{"compound": "Fe2C", "space_group": "I4/mcm", "system": "fixed Fe2B cell", "method": "WC", "computed energy gap [eV]": 0.00}
{"compound": "Co2MnGe", "space_group": "Fm-3m", "system": "under 2.5 GPa", "lab value": "Co2MnGe (L21 Heusler, Fm-3m) at ambient pressure: band gap 0 eV (metallic, no gap)", "method": "HISS", "computed energy gap [eV]": 0.00}